{"formula": "GeW2O7", "sg": "C2/c", "xc": "r²SCAN+U+rVV10", "average volume per atom [Å³ per atom]": 11}
{"formula": "FePd₄ZnGa₂", "sg": "P4/mmm, tetragonal", "xc": "r2SCAN", "average volume per atom [Å³ per atom]": 14}
{"formula": "HgF₂ (mercury difluoride)", "sg": "P4₂/mnm, tetragonal", "xc": "MACE-MPA-0 (machine-learned potential)", "average volume per atom [Å³ per atom]": 18, "experiment": "HgF2 (Fm-3m): volume = 14.17 Å³/atom (diffraction)"}
{"formula": "Sr2TiVN4", "sg": "P4/nmm", "xc": "r2SCAN", "average volume per atom [Å³ per atom]": 14}
{"formula": "Mn₂Rh₃Ge", "sg": "P3̄m1, trigonal", "xc": "r2SCAN", "average volume per atom [Å³ per atom]": 14}
{"formula": "Ir₄B", "sg": "Pmmn, orthorhombic", "xc": "r2SCAN", "average volume per atom [Å³ per atom]": 13}
{"formula": "GeSiCl", "sg": "P3̄m1, trigonal", "xc": "r²SCAN+rVV10", "average volume per atom [Å³ per atom]": 24}
{"formula": "Y2Si2Se7", "sg": "C2/m", "xc": "LDA", "average volume per atom [Å³ per atom]": 26}
{"formula": "WC-type ruthenium monoboride", "xc": "r2SCAN", "average volume per atom [Å³ per atom]": 10}
{"formula": "CrF2", "sg": "P21/c", "xc": "r²SCAN+U", "average volume per atom [Å³ per atom]": 13, "experiment": "volume = 12.96 Å³/atom (diffraction)"}
{"formula": "CuCoF₄", "sg": "Cmmm, orthorhombic", "xc": "r²SCAN+U", "average volume per atom [Å³ per atom]": 11}
{"formula": "Ni₂AuZn", "sg": "P4/mmm, tetragonal", "case": "at 2.5 GPa", "xc": "HISS", "remark": "doubtful: the cell isn't fully relaxed", "average volume per atom [Å³ per atom]": 14}